DFT results

Q: What does r2SCAN+rVV10 give for TlGa4P5 [I-4, No. 82]?
A: The theoretical bandgap energy is 1.65 eV.

Q: What does DFT (r2SCAN) give for NaGeAs [R3m] (temperature: 300, doping: 20)?
A: The electron m*_cond at n = 10²⁰ cm⁻³ and 300 K is 0.28 m_0, the n-type Fermi surface complexity factor N_v*K* at 10²⁰ cm⁻³ and 300 K is 6.7, the maximum n-type power factor along the best axis at room temperature (τ = 10 fs) is 18.6 μW/(cm K²), the conductivity effective mass at a hole concentration of 10²⁰ cm⁻³ and 300 K is 0.40 m_0, the N_v*K* for holes (p = 10²⁰ cm⁻³, T = 300 K) is 5.5 and the maximum p-type power factor along the best axis at room temperature (τ = 10 fs) is 39.2 μW/(cm K²).

Q: What does at 0 K, r2SCAN give for KTi3NbO9 [Pmn2_1, No. 31]?
A: The largest component of the clamped Pockels tensor is 20.46 pm/V, the clamped n³r along the optimal direction is 207.9 pm/V and the largest clamped electro-optic figure of merit n³r/ε with ε along the field is 4.68 pm/V.

Q: What does DFT (PBE) give for NiMn2Cl6 [P-31m, No. 162]?
A: The theoretical density is 2.72 g/cm3, the E_hull (compound itself excluded from the hull) is 8 meV/atom and the cohesive energy (E_coh) is 3.31 eV/atom.

Task: estimate the DFT (r2SCAN) result for TeO2 [Pnma, No. 62].
Answer: static k value 87.2
Measurements on TeO2 (P41212) find a static permittivity of 23.4 (single crystal, 298 K).

Task: estimate the DFT (r2SCAN) result for Si: silicon with 1 B and 2 Sb added, and 2 Si removed, structure 15f95d.
Answer: energy relative to the initial configuration -0.74 eV

Task: estimate the rev-vdW-DF2 result for ScCuS2 [P3m1, No. 156] (uniaxial [0001] strain of -0.8%).
Answer: atomic volume 18.1 Å³/atom
As measured, unstrained ScCuS2 (P3m1) has a volume of 18.40 Å³/atom (diffraction).

Task: estimate the hybrid DFT (HSE06) result for TlAgSe [F-43m, No. 216].
Answer: theoretical bandgap energy 0.48 eV

Task: estimate the DFT (r2SCAN) result for Ca2HgAl [P4/mmm, No. 123].
Answer: ΔH_f -0.40 eV/atom

Q: What does DFT (PBE) give for AgBiS2 [P3_121, No. 152]?
A: The ΔH_f is -0.25 eV/atom.
Experiment gives AgBiS2 (phase not stated) a formation enthalpy of -118.6 kJ/mol, or -0.3073 eV/atom (298 K, EMF).

Q: What does DFT (r2SCAN) give for W3Ag [Cmmm, No. 65]?
A: The atomic volume is 16.2 Å³/atom.

Task: estimate the hybrid DFT (HSE06) result for LiCaYF6 [P-3].
Answer: theoretical direct band gap 10.49 eV

Task: estimate the DFT (PBE) result for CuO [P42/mmc].
Answer: mean density of states in a window of roughly ±0.4 eV centred on E_F 0.575 states/eV per atom

Q: What does DFT (r2SCAN) give for RuP2S2 [Cmce, No. 64]?
A: The theoretical density is 4.59 g/cm3, the E_hull (compound itself excluded from the hull) is 189 meV/atom and the cohesive energy (E_coh) is 4.16 eV/atom.

Q: What does DFT (r2SCAN) give for CdZnS2 [P-4m2, No. 115] (remark: without LO-TO splitting)?
A: The highest Γ-point phonon frequency is 310 cm-1.

Task: estimate the DFT (PBE) result for CdO [Fm-3m].
Answer: mean density of states in a window of roughly ±0.2 eV centred on E_F 0.040 states/eV per atom